Simulation summary

| crystal | space group | system | method | remark | highest-frequency Γ mode without LO–TO splitting [1/cm] | observed |
|---|---|---|---|---|---|---|
| BaSc2FeO6 | R-3, No. 148 | - | CHGNet 0.3.0 (machine-learned potential) | without LO-TO splitting | 548 | - |
| BiCu2GaSe4 | I-42m, No. 121 | - | r2SCAN+rVV10 | without LO-TO splitting | 241 | - |
| CaLa2ZrO6 | R3, No. 146 | - | DFT (r2SCAN) | without LO-TO splitting | 651 | - |
| MgTiFe4 | F-43m, No. 216 | - | EAM (force field) | without LO-TO splitting | 371 | - |
| Cu2MgSiSeTe3 | Cm, No. 8 | - | SevenNet-l3i5 (machine-learned potential) | without LO-TO splitting | 340 | - |
| bismuth sodium titanate (NaBiTi2O6) | Imm2, No. 44 | - | DFT (r2SCAN) | without LO-TO splitting | 813 | - |
| TiO(SeO3) | C2/m | - | r2SCAN+D4 | without LO-TO splitting | 933 | - |
| rock-salt CdS | Fm-3m | - | DFT (PBEsol) | without LO-TO splitting | 142 | CdS (F-43m): highest zone-centre phonon = 246 cm⁻¹ (film, 4.1 nm, 100 K, in situ resonant Raman) |
| Y2ZnRhO6 | P21/c, No. 14 | - | DFT (r2SCAN) | without LO-TO splitting | 638 | - |
| Ta5Cr | P4/mmm, No. 123 | - | DFT (PBEsol) | without LO-TO splitting | 230 | - |
| KRbAg2O4 | Amm2, No. 38 | - | DFT (r2SCAN) | without LO-TO splitting | 595 | - |
| Na6O(SO4)2 | Fm-3m, No. 225 | - | DFT (r2SCAN) | without LO-TO splitting | 1133 | - |
| In2CS | P-4m2, No. 115 | - | DFT (r2SCAN) | without LO-TO splitting | 567 | - |
| Sr5CaAg4Hg2 | C2/m | on the lattice of Sr5CaAg4Zn2 | PET-OMat-S (machine-learned potential) | without LO-TO splitting | 146 | - |
| La4MnSi3O13 | P63, No. 173 | - | r2SCAN+U | without LO-TO splitting | 1016 | - |
| CsScGeS3 | P21/m, No. 11 | - | r2SCAN+rVV10 | without LO-TO splitting | 360 | - |
| SrGa2S4 | Fddd | - | DFT (r2SCAN) | without LO-TO splitting | 408 | - |
| CuC4N3 | Ima2, No. 46 | on the lattice of AgC4N3 | rVV10 | without LO-TO splitting | 2142 | - |
| Sc8Zr2ZnIn | I4/mmm, No. 139 | - | DFT (PBEsol) | without LO-TO splitting | 232 | - |
| AsPO2F6 | P-1, No. 2 | at 2 GPa | HSE06+D3(BJ) | without LO-TO splitting | 1231 | - |
| Nb2O2IBr3 | P1, No. 1 | +2% uniaxial strain along [010] | r2SCAN+D3(BJ) | without LO-TO splitting | 487 | - |
| Cs3RbAu4 | Pm-3m, No. 221 | - | DFT (PBEsol) | without LO-TO splitting | 64 | - |
| Li2TiCl6 | R-3, No. 148 | on the lattice of Li2HfCl6 | SevenNet-l3i5+D3(BJ) (machine-learned potential) | without LO-TO splitting | 362 | - |
| Ti4GaGe | P-6m2, No. 187 | - | DFT (PBEsol) | without LO-TO splitting | 314 | - |
| YAg2SbS4 | P2/m, No. 10 | - | DFT (r2SCAN) | has imaginary modes; without LO-TO splitting | 283 | - |
| Al2InP3 | P6322 | - | DFT-LDA | without LO-TO splitting | 331 | - |
| Cs2TeI4 | I4/mmm, No. 139 | - | DFT (r2SCAN) | without LO-TO splitting | 125 | - |
| Ba4BiO6 | R-3c, No. 167 | - | MACE-MPA-0 (machine-learned potential) | without LO-TO splitting | 415 | - |
| Cd2HgSeTe2 | Cm, No. 8 | +2.25% shear strain between [001] and [010] | Stillinger-Weber (force field) | without LO-TO splitting | 233 | - |
| SrZnOTe | P63mc, No. 186 | -1.5% biaxial strain in the (10-10) plane | DFT (PBEsol) | without LO-TO splitting | 578 | - |
| terbium orthophosphate (TbPO4) | I41/amd, No. 141 | - | DFT (r2SCAN) | without LO-TO splitting | 1055 | highest zone-centre phonon = 1048 cm⁻¹ (295 K, micro-Raman) |
| TaNb2Al | P4/mmm, No. 123 | - | PET-OMAD-S (machine-learned potential) | without LO-TO splitting | 291 | - |